MnRu2Sn (Fm-3m) by r²SCAN+rVV10 (remark: not the ground state) => density of states within about 0.2 eV of the Fermi level 0.775 states/eV per atom, mean Fermi velocity 3.107 10⁵ m/s, spin polarisation near the Fermi level 84.32 %, largest spin moment on one atom 3.579 μB [lab value: ordered moment = 3.4 μB (for Mn, 15 K, neutron powder diffraction)]
CaMg (Pm3̄m) by r²SCAN => density of states within about 0.2 eV of the Fermi level 0.840 states/eV per atom, mean Fermi velocity 6.185 10⁵ m/s, shear modulus (Hill average) 15.40 GPa, Young's modulus (Hill average) 38.71 GPa, elastic constant C11 34.60 GPa, elastic constant C12 22.46 GPa
rock-salt YSb by optB86b-vdW => density of states within about 0.2 eV of the Fermi level 0.144 states/eV per atom
ZrNbRu₂(110) surface (Fm3̄m), 6.7 Å thick layer by r²SCAN (remark: doubtful) => density of states within about 0.2 eV of the Fermi level 0.722 states/eV per atom
Nb₃SiN (Cmcm) by PBEsol => density of states within about 0.2 eV of the Fermi level 0.434 states/eV per atom, shear modulus (Hill average) 123.7 GPa, Young's modulus (Hill average) 317.2 GPa, Poisson's ratio (Hill average) 0.282, longitudinal speed of sound in a polycrystal 7.277 km/s, transverse speed of sound in a polycrystal 4.008 km/s
WC (P4/nmm) by MS2 => density of states within about 0.2 eV of the Fermi level 0.482 states/eV per atom, mean Fermi velocity 7.138 10⁵ m/s
HfZrAsP(112̄0) surface (P3̄m1), 9.2 Å thick layer by r²SCAN+SOC => density of states within about 0.2 eV of the Fermi level 0.417 states/eV per atom
ScHfZnIn (P4mm) by HSE06 => density of states within about 0.2 eV of the Fermi level 0.539 states/eV per atom, mean Fermi velocity 2.851 10⁵ m/s
Zr2CuP (Amm2) by r²SCAN => density of states within about 0.2 eV of the Fermi level 0.544 states/eV per atom, mean Fermi velocity 4.146 10⁵ m/s, Drude plasma energy (mean over directions) 3.920 eV, resistivity times mean free path, ρλ (mean over directions) 14.02 10⁻¹⁶ Ω m²
Ba₄PN (P2/m) by HSE06 => density of states within about 0.2 eV of the Fermi level 0.422 states/eV per atom
Ti₂Mo₂C₃ (C2/m) by HSE06 => density of states within about 0.2 eV of the Fermi level 0.283 states/eV per atom
NiAu4Ag (P4/mmm), +3% shear strain between [100] and [001] by r²SCAN => density of states within about 0.2 eV of the Fermi level 0.446 states/eV per atom, energy relative to the unstrained cell 2.038 meV/atom, shear stress 1.398 GPa
Ta₃Ag (Pm3̄n) by TM => density of states within about 0.2 eV of the Fermi level 1.485 states/eV per atom
PtAu₅ (P6̄2m) by LDA => density of states within about 0.2 eV of the Fermi level 0.340 states/eV per atom
WC-type MoN (P-6m2) by HSE06 => density of states within about 0.2 eV of the Fermi level 0.435 states/eV per atom, mean Fermi velocity 7.785 10⁵ m/s
Pt10GeSi4 (C2/m), (110) surface, 10.7 Å film by HSE06 => density of states within about 0.2 eV of the Fermi level 0.324 states/eV per atom